DFT results

| Crystal | Symmetry | System | Theory | Result | observed |
|---|---|---|---|---|---|
| ordered Cd<sub>0.8</sub>Hg<sub>0.2</sub>Te | R3m | - | PET-MAD-S 1.6 (machine-learned potential) | formation energy per atom -0.51 eV atom⁻¹ | - |
| MoHoO4Br | P-1, no. 2 | - | r2SCAN | elastic stiffness constant C<sub>24</sub> 1.4 GPa; elastic stiffness constant C<sub>25</sub> -1.7 GPa; elastic stiffness constant C<sub>26</sub> 4.3 GPa; elastic stiffness constant C<sub>34</sub> 3.7 GPa; elastic stiffness constant C<sub>35</sub> 3.8 GPa; elastic stiffness constant C<sub>36</sub> 1.2 GPa | - |
| C<sub>15</sub>H<sub>10</sub>BF<sub>2</sub>N<sub>3</sub>O<sub>2</sub> | P-1 | - | r2SCAN+rVV10 | average Bader volume of C 10.6 Å3; average Bader volume of H 5.9 Å3; average Bader volume of B 1.2 Å3; average Bader volume of O 16.1 Å3; average Bader volume of N 10.8 Å3; average Bader volume of F 16.4 Å3 | - |
| CsRb<sub>2</sub>CaCl<sub>5</sub> | Immm | - | r2SCAN+rVV10 shifted to the HSE06 gap | refractive index n along [100] at λ = 589 nm 1.61; RI at 589 nm (along b) 1.59; refractive index n<sub>c</sub> at 589 nm 1.61 | - |
| AuInS2 | P63/mmc | at 300 K | r2SCAN | median free path ℓ of the phonons that carry heat 67 nm; v<sub>median</sub> of heat-carrying phonons 2.1 km/s; median lifetime of the phonons responsible for heat conduction 33 ps | - |
| Ti<sub>2</sub>Al | P6<sub>3</sub>/mmc | - | r2SCAN | elastic stiffness constant C<sub>11</sub> 230 GPa; elastic stiffness constant C<sub>12</sub> 102 GPa; elastic stiffness constant C<sub>13</sub> 48.6 GPa; elastic stiffness constant C<sub>33</sub> 244 GPa; elastic stiffness constant C<sub>44</sub> 75.8 GPa | - |
| La2RhB10 | Pbam | - | r2SCAN | n(La 5d) per atom summed over filled states 1.7; occupied La 5d band centre relative to E<sub>F</sub> -4.18 eV; n(La 4f) per atom summed over filled states 0.2; occupied La 4f band centre relative to E<sub>F</sub> -2.58 eV; n(Rh 4d) per atom summed over filled states 7.9; occupied Rh 4d band centre relative to E<sub>F</sub> -3.50 eV | - |
| Cu<sub>2</sub>ZnMnTe<sub>4</sub> | I-42m | temperature: 300 K | r2SCAN+rVV10 | frequency ω at which the normalized cumulative κ<sub>L</sub> of 100 nm grains reaches 50% 35 cm⁻¹; frequency ω at which the normalized cumulative κ<sub>L</sub> of 100 nm grains reaches 90% 87 cm⁻¹ | - |
| CrSiTe<sub>3</sub> | R-3 | uniaxial ε_[1-100] = +2.4%, ε<sub>⊥</sub> = 0 | MS1 | magnetization M 0.60 Bohr magnetons per atom | unstrained CrSiTe3 (R-3): saturation moment per atom 0.56 μB (single crystal, 2 K, vibrating sample magnetometry) |
| PbMnTeO<sub>6</sub> | P312 | - | r2SCAN+U shifted to the HSE06 gap | n<sub>∞</sub> 2.21; electronic dielectric constant 4.91; index of refraction at 589 nm 2.33; double refraction at long wavelengths 0.058; birefringence at 589 nm 0.061; Abbe no. 12 | - |
| SrPdGaSi<sub>2</sub> | I-4m2 | - | r2SCAN | volume-specific absorption cross-section σ<sub>abs</sub>/V of a small sphere in H₂O (400–700 nm) 13 μm²/μm³; volume-specific absorption cross-section σ<sub>abs</sub>/V of a small sphere in H₂O (700–1350 nm) 7.0 μm²/μm³ | - |
| YPd<sub>4</sub>Ga<sub>2</sub>Al | R-3m | - | r2SCAN | volume-specific absorption cross-section σ<sub>abs</sub>/V of a small sphere in H₂O (400–700 nm) 32 μm²/μm³; volume-specific absorption cross-section σ<sub>abs</sub>/V of a small sphere in H₂O (700–1350 nm) 3.0 μm²/μm³ | - |
| HfCo<sub>3</sub>Al<sub>2</sub> | P4/mmm | - | r2SCAN | magnetization M 0.00 Bohr magnetons per atom | - |
| Sr<sub>5</sub>BiPO<sub>2</sub> | Cm | - | HSEsol | theoretical lowest direct bandgap 1.642 eV; median energy of optical excitations 4.110 eV | - |
| ordered Hf<sub>0.5</sub>Ti<sub>0.5</sub>Ga | I4<sub>1</sub>md | - | r2SCAN | n(Ga 4p) per atom summed over filled states 2.5; occupied Ga 4p band centre relative to E<sub>F</sub> -2.73 eV | - |
| BaBe<sub>2</sub>N<sub>2</sub> | I4/mcm | - | r2SCAN with spin–orbit coupling | SOC-corrected r2SCAN band gap 1.59 eV | - |